Computed values

r²SCAN shifted to the HSE06 gap predicts that LaMoO4F (C2/m) has a refractive index at long wavelengths of 1.81, an electronic permittivity of 3.26, a refractive index at 589 nm of 1.84, a birefringence at long wavelengths of 0.077, a birefringence at 589 nm of 0.083 and a Abbe number of 32.
Experimentally, unstrained B4V3 (Immm) has a volume of 8.62 Å³/atom (295 K, diffraction). r2SCAN gives B4V3 (#71) (uniaxially strained by +1% along [100]) a volume of 8.5 Å³/atom.